Simulation summary

[DFT-PBEsol] Mn4Co8ZnIn3 (space group Pm-3m): magnetic moment = 1.02 μB/atom
[r²SCAN+U] perovskite strontium cobaltate: magnetic moment = 0.58 μB/atom [measured: saturation moment per atom = 0.5 μB (cubic perovskite)]
[r²SCAN+U] monoclinic Cu₃Fe₂(SeO₃)₆ (space group P2₁/c): magnetic moment = 0.00 μB/atom
[DFT-r2SCAN] Mn3ZnC (space group Pm-3m) (remark: the magnetic order is undecided): magnetic moment = 1.99 μB/atom [measured: saturation moment per atom = 0.6 μB (perovskite)]
[r²SCAN+rVV10] hexagonal AgNbS₂ (space group P6₃mc): magnetic moment = 0.00 μB/atom
[AM05] trigonal Co₂PtNi₃ (space group P3m1), -2.4% biaxial strain in the (0001) plane: magnetic moment = 0.92 μB/atom
[DFT-r2SCAN] EuCl2 (space group Pnma): magnetic moment = 2.33 μB/atom
[r²SCAN+rVV10] hexagonal La₆IrSb₂ (space group P6̄2m): magnetic moment = 0.20 μB/atom
[HSE12] Co3Zn (space group P-6m2): magnetic moment = 1.41 μB/atom
[LDA (VWN)] tetragonal GdSc₂ZnN (space group P4/mmm), at 10 GPa: magnetic moment = 1.47 μB/atom
[DFT-r2SCAN] orthorhombic GdY₂Cu₃In₃ (space group Amm2): magnetic moment = 0.00 μB/atom
[r²SCAN+U] cubic Ac₂Pu₂O₇ (space group Fd3̄m): magnetic moment = 0.73 μB/atom
[DFT-r2SCAN] NiPd3Zn (space group C2/m): magnetic moment = 0.24 μB/atom
[DFT-r2SCAN] cubic PrPd₃O₄ (space group Pm3̄n) (remark: 4f moments left out): magnetic moment = 0.00 μB/atom
[DFT-r2SCAN] Au2TeS (space group Cm): magnetic moment = 0.00 μB/atom
[DFT-PBEsol] Zr4BN (space group Imma): magnetic moment = 0.00 μB/atom
[r²SCAN+U] monoclinic Na₂MnFe₂(PO₄)₃ (space group C2/c): magnetic moment = 0.00 μB/atom
[r²SCAN+rVV10] CsNaPuCl6 (space group P-31c): magnetic moment = 0.44 μB/atom
[DFT-r2SCAN] tetragonal La₄CuZn (space group P4/mmm): magnetic moment = 0.34 μB/atom
[DFT-r2SCAN] Ca3Sc2Si3O12 (space group Ia-3d): magnetic moment = 0.00 μB/atom
[DFT-r2SCAN] YFe2Al3 (space group Cmcm): magnetic moment = 0.62 μB/atom
[r²SCAN+U+rVV10] RbCaFe2Br8 (space group P-1): magnetic moment = 0.00 μB/atom
[r²SCAN+rVV10] alpha-B2O3 (space group P3121): magnetic moment = 0.00 μB/atom
[r²SCAN+rVV10] trigonal KLiSO₄ (potassium lithium sulphate) (space group P31c): magnetic moment = 0.00 μB/atom